DFT results

Task: estimate the DFT-r2SCAN result for KTlH2Cl4 (space group I422).
Answer: convex hull distance ΔE<sub>hull</sub> 1 meV per atom, cohesive energy 2.77 eV per atom, ρ 3.33 g/cm3 and formation energy per atom including spin-orbit coupling -1.145 eV per atom

Q: What does r2SCAN+rVV10 give for Rb2Tl2PbBr6 (space group C2/m)?
A: The convex hull distance ΔE<sub>hull</sub> is 48 meV per atom, the cohesive energy is 2.99 eV per atom, the ρ is 4.93 g/cm3 and the formation energy per atom including spin-orbit coupling is -1.267 eV per atom.

Task: estimate the r2SCAN+rVV10 result for SrMgSbBr (space group No. 166).
Answer: convex hull distance ΔE<sub>hull</sub> 23 meV per atom, cohesive energy 3.48 eV per atom, ρ 4.10 g/cm3 and formation energy per atom including spin-orbit coupling -1.467 eV per atom

Task: estimate the DFT-r2SCAN result for ordered Hf<sub>0.5</sub>Ti<sub>0.5</sub>O<sub>2</sub> (space group No. 119).
Answer: convex hull distance ΔE<sub>hull</sub> 46 meV per atom, cohesive energy 7.25 eV per atom, ρ 6.33 g/cm3 and formation energy per atom including spin-orbit coupling -3.517 eV per atom
In the lab, HfTiO4 (Pbcn) shows a density of 7.21 g/cm³. In the lab, HfTiO4 (orthorhombic alpha-PbO2 type, disordered, Pbcn) shows a formation enthalpy of -2034 kJ/mol, or -3.513 eV/atom (powder, 298 K, oxide-melt solution calorimetry with tabulated oxide enthalpies).

Task: estimate the r2SCAN+U+rVV10 result for K2LiCoCl6 (space group P-3m1).
Answer: convex hull distance ΔE<sub>hull</sub> 38 meV per atom and ρ 2.60 g/cm3

Task: estimate the r2SCAN+rVV10 result for Cd2MnTe3 (space group P3m1).
Answer: convex hull distance ΔE<sub>hull</sub> 15 meV per atom, cohesive energy 2.79 eV per atom, ρ 5.50 g/cm3 and formation energy per atom including spin-orbit coupling -0.510 eV per atom

Task: estimate the r2SCAN+U+rVV10 result for TlBiVCl6 (space group P-31c).
Answer: convex hull distance ΔE<sub>hull</sub> 40 meV per atom, ρ 4.18 g/cm3 and formation energy per atom including spin-orbit coupling -1.223 eV per atom

Q: What does r2SCAN+rVV10 give for K5OIBr2 (space group Immm, no. 71)?
A: The convex hull distance ΔE<sub>hull</sub> is 6 meV per atom, the cohesive energy is 2.99 eV per atom, the ρ is 2.79 g/cm3 and the formation energy per atom including spin-orbit coupling is -1.669 eV per atom.

Task: estimate the r2SCAN+rVV10 result for SrGeSe<sub>2</sub> (space group No. 26).
Answer: convex hull distance ΔE<sub>hull</sub> 42 meV per atom, cohesive energy 4.15 eV per atom and ρ 5.12 g/cm3

Task: estimate the DFT-r2SCAN result for NaLi8NSe3 (space group Pm-3m).
Answer: convex hull distance ΔE<sub>hull</sub> 16 meV per atom, cohesive energy 3.10 eV per atom and ρ 2.81 g/cm3

Q: What does DFT-r2SCAN give for SrPmAgS<sub>3</sub> (space group No. 11) (remark: 4f levels left out)?
A: The convex hull distance ΔE<sub>hull</sub> is 12 meV per atom and the ρ is 4.87 g/cm3.

Task: estimate the r2SCAN+U result for Ni<sub>2</sub>CoV<sub>3</sub>(PO<sub>4</sub>)<sub>6</sub> (space group No. 1).
Answer: convex hull distance ΔE<sub>hull</sub> 37 meV per atom and ρ 3.53 g/cm3